DFT results

When AgZn₁₆Sn₁₅As₂₄N₈ (space group P1) is calculated with r²SCAN, the compression modulus is 74 GPa.

We ran PET-MAD-S 1.6 (machine-learned potential) on AuInSn (space group P2/m) and found that its lowest optical phonon frequency at Γ (imaginary shown as negative) is 28.70 cm-1.

We ran r2SCAN+rVV10 with HSE06 band edges on N on Se's site in rock-salt SrSe (space group Fm-3m) and found that its (2+/1+) thermodynamic transition level above the valence band edge is 0.33 eV, its (2+/1+) thermodynamic transition level below the conduction band edge is 2.74 eV, its (1+/0) thermodynamic transition level above the valence band edge is 0.48 eV, its (1+/0) thermodynamic transition level below the conduction band edge is 2.58 eV, its (0/1-) thermodynamic transition level above the valence band edge is 1.42 eV and its (0/1-) thermodynamic transition level below the conduction band edge is 1.64 eV.

When VNi₃(001) on a BaWO₄(001) substrate is calculated with r2SCAN+rVV10, the shortest nearest-neighbor distance across the interface is 1.89 angstrom and the potential step due to the interface dipole is 1.78 eV.

We ran r2SCAN+rVV10 on NiC2N2S2 (space group C2/m) and found that its unit-cell edge length a is 10.40 angstrom, its lattice constant b is 3.610 angstrom and its c is 6.065 angstrom. In experiments on it, a = 10.507, b = 3.619, c = 6.163 Å (1.5 K, neutron powder diffraction, on the paper's own axes).

When La₂PtP (space group R-3m) is calculated with r2SCAN+rVV10, the La 5d orbital occupancy per atom is 2.0, the La 5d-band center vs. E_F (occupied states) is -2.89 eV, the La 4f orbital occupancy per atom is 0.2, the La 4f-band center vs. E_F (occupied states) is -2.46 eV, the Pt 5d orbital occupancy per atom is 9.0 and the Pt 5d-band center vs. E_F (occupied states) is -3.62 eV.

We ran r²SCAN on FePd2Au (space group P4/mmm) and found that its Fermi-level density of states is 0.32 per eV per atom.

We ran r²SCAN on Hf2Mn3Ir (space group R-3m) and found that its magnetic moment is 0.00 μ_B/atom.

We ran r²SCAN on TaPt8 (space group I4/mmm) and found that its volume is 15.4 Å³/atom.

When SrMgGa (space group C2/m) is calculated with r²SCAN, the imaginary part of the interband dielectric function at 0.5 eV is 30, the imaginary part of the interband dielectric function at 0.75 eV is 24, the imaginary part of the interband dielectric function at 1 eV is 27, the imaginary part of the interband dielectric function at 1.25 eV is 25, the imaginary part of the interband dielectric function at 1.5 eV is 21 and the imaginary part of the interband dielectric function at 2 eV is 18.

We ran r2SCAN+U on LiCoRuF₆ (space group P-31c) and found that its ⟨V_Bader⟩(Li) is 2.8 Å3, its ⟨V_Bader⟩(Co) is 9.0 Å3, its ⟨V_Bader⟩(Ru) is 12.2 Å3 and its ⟨V_Bader⟩(F) is 12.3 Å3.

We ran HSE on Ba₂InNbO₆ (space group Fm-3m) and found that its calculated direct band gap is 5.17 eV and its calculated E_g (with SOC) is 5.12 eV.

We ran r²SCAN on Sc4Mg5Pd2 (space group P2/m) and found that its elastic tensor component C11 is 90.9 GPa, its elastic tensor component C12 is 29.5 GPa, its elastic tensor component C13 is 35.9 GPa, its elastic tensor component C22 is 72.3 GPa, its elastic tensor component C23 is 42.4 GPa and its elastic tensor component C33 is 105 GPa.

When Ta3C2 (space group R-3m) is calculated with PBEsol + SOC, the electrical resistivity at 300 K is 14.0 micro-ohm cm.

We ran HSE06 + SOC on p-type transport in Sr₄Ta₂O₉ (space group P6₃/m) (remark: The holes are so heavy that they may hop rather than move in bands, which the calculation assumes) and found that its max. power factor/τ (T = 300 K) is 10 ×10¹⁰ W/(m K² s), its max. power factor/τ (T = 600 K) is 9.6 ×10¹⁰ W/(m K² s) and its max. power factor/τ (T = 900 K) is 9.4 ×10¹⁰ W/(m K² s).

We ran a dielectric-dependent hybrid + SOC on the β-Ga1.5Al0.5O3–β-Ga0.75Al1.25O3 heterointerface, (001) orientation, at the in-plane lattice constant of β-Ga0.75Al1.25O3 (remark: this method failed a lab check: barrier for holes) and found that its band offset VBM(first layer) − VBM(second layer) is 0.182 eV.

We ran r²SCAN on YNiZnGa₂ (space group I-4m2) and found that its compression modulus is 103 GPa.

We ran r2SCAN+U on K₂TiF₅ (space group Pnma) and found that its pressure derivative of the band gap is 3.3 meV/GPa, its calculated dE_g/d ln V is -0.13 eV, its calculated a_V (lowest direct gap) is -0.13 eV, its d ln M/d ln V is 0.03 and its K is 39.5 GPa.

When pyrite-type MgO₂(210) surface (terminated by O over Mg, from the bulk band edges) is calculated with r²SCAN, the CBM depth below vacuum is 1.54 eV.

When a (100)-oriented slab of YNi₂Zn₄ (around 10 Å in thickness, indices relative to the ordered structure's axes, outermost Zn exchanged for Hg) is calculated with HISS, the calculated band gap E_g is 0.00 eV.

We ran r²SCAN on Ac2H2TeSe (space group P-3m1) and found that its tellurium 5s band centre (filled states only, valence band top at zero) is -9.37 eV, its Te 5p orbital occupancy per atom is 4.4, its tellurium 5p band centre (filled states only, valence band top at zero) is -0.95 eV, its Se 4p orbital occupancy per atom is 4.5 and its selenium 4p band centre (filled states only, valence band top at zero) is -1.59 eV.

When Rb₂NaUCl₆ (space group P2₁/c) is calculated with r2SCAN+U, the Na quadrupolar coupling constant C_Q (absolute value) is 0.325 MHz and the frequency of the uppermost Na NQR line is 0.175 MHz.

When ordered BaMg₀.₅Zn₀.₅ (space group P4/mmm) is calculated with r²SCAN, the mean Bader charge on barium atoms is 0.95 e, the mean Bader charge on magnesium atoms is -0.77 e and the mean Bader charge on zinc atoms is -1.13 e.

We ran HISS on C₆H₆N₄O₂ (space group P-1) ((001) biaxial strain, ε = -3%) (remark: doubtful) and found that its CBM effective mass is 2.18 mₑ.